* scheelite-type MoCaO₄, Cl on the O site (Cl_O): r²SCAN with HSE06 band edges (remark: further charges may be stable) emission width at 300 K (hole capture at charge 0) 0.62 eV
* CoLiO₂ (#194): RPA@r²SCAN (remark: doubtful: it includes the strain energy of another functional's geometry) formation energy -1.62 eV per atom [experimental value: CoLiO2 (R-3m): formation enthalpy -679.6 kJ/mol, or -1.761 eV/atom (powder, 300 K)]
* ScFrTe₂ (#194): hybrid DFT (HSE06) volume 36.8 Å³ per atom
* TbH₃ (#165), holes: r²SCAN + spin-orbit coupling (remark: The undoped crystal's own electrons and holes change the coefficient by 10 μV/K or more up to 10¹⁹ per cm³ at 300 K, up to 10¹⁹ at 600 K and up to 10²⁰ at 900 K, and the second set's often at heavier doping and lower temperature too. Those values hang on the gap, and on giving electrons and holes the same relaxation time. r2SCAN can close a real gap. In the DFT code and without spin-orbit coupling, HSE06 gives these bands a gap of 0.27 eV) Seebeck coefficient at 300 K (doping 1e+18 per cm³) 33 μV/K, Seebeck coefficient at 300 K (doping 1e+19 per cm³) 118 μV/K, Seebeck coefficient at 300 K (doping 1e+20 per cm³) 48 μV/K